First-principles data

orthorhombic CrAsO4 [Cmcm] by r2SCAN+U → nearest neighbours (As–O) 1.66 Å, nearest neighbours (Cr–O) 1.94 Å
melilite-type Sm2Be2GeO7 by r²SCAN → volume 11 Å³ per atom [lab value: volume 11.47 Å³/atom (diffraction)]
1L-GeSe/hafnium ditelluride by r2SCAN+rVV10 → unrelaxed work of separation 0.305 J/m², spacing 3.436 Å, work function of the contact 4.866 eV, change of vacuum level on adding the sheet 0.008 eV
tetragonal LaAuAsO [P4/nmm] by r²SCAN → unscreened plasma energy of free electrons 2.75 eV, least unscreened plasma energy over polarisations 1.78 eV, lowest plasmon 1.49 eV, width of clear window above plasmon 0.91 eV, sunlight absorbed by an opaque piece 62 %, daylight through a 10 nm film 71 %
monoclinic Sn3O4 [P21/c], ε_biax = +1.5% in the (100) plane by r2SCAN+rVV10 → energy relative to the unstrained cell 3.352 meV/atom, mean in-plane stress, positive in tension 2.437 GPa
monoclinic Pd3CuGa2 [C2/c], silver substituting for copper, 1/4 substitution by BEEF-vdW → density of states within about 0.4 eV of the Fermi level 0.263 states/eV per atom
monoclinic MnI2O6 [P21], nitrogen substituting for oxygen (site 6 of 6), 8.33% N-doped by DD-r2SCANH (remark: not the ground state; doubtful) → computed widest gap near the Fermi level 2.233 eV
AgBeCl4 [I-4] by r2SCAN+rVV10 → energy above hull 60 meV/atom, cohesive energy 3.13 eV/atom, density 3.10 g/cm³
tetragonal Ca2MgGe2 [P4/mbm] by r²SCAN → nearest neighbours (Ge–Ge) 2.55 Å, nearest neighbours (Mg–Ge) 2.88 Å, nearest neighbours (Ca–Ge) 3.09 Å
orthorhombic SrSbF5 [Pbcm] by HSE06 → computed band gap 6.2 eV
monoclinic Pt2SeS3 [C2/m], at 300 kelvin by r2SCAN+rVV10 → lattice thermal conductivity 65 W/(m K), isotopically pure lattice thermal conductivity 68 W/(m K), lattice thermal conductivity in 100 nm grains 21 W/(m K), lattice thermal diffusivity 36 mm²/s, isochoric heat capacity 1.79 MJ/(m³ K), heat capacity weighted anharmonic linewidth percent of frequency 0.26
trigonal BaCa2Bi2 [P-3m1] by LDA → formation energy -1.0 eV per atom